With r2SCAN+rVV10, we obtain for CsAgHfTe3 (space group P21/m) a volume of 33.7 Å³/atom.
With DFT-r2SCAN, we obtain for KInF4 (potassium tetrafluoroindate) (space group Pnma) a volume of 16.9 Å³/atom.
As measured, K2CdO2 (Pbcn) has a volume of 19.20 Å³/atom (diffraction). Calculations on K2CdO2 (space group Pbcn) with DFT-HSE06 yield a volume of 19.3 Å³/atom.
Calculations on Ir2In2Al (space group C2/m) with HSE12s+SOC yield a volume of 17.5 Å³/atom.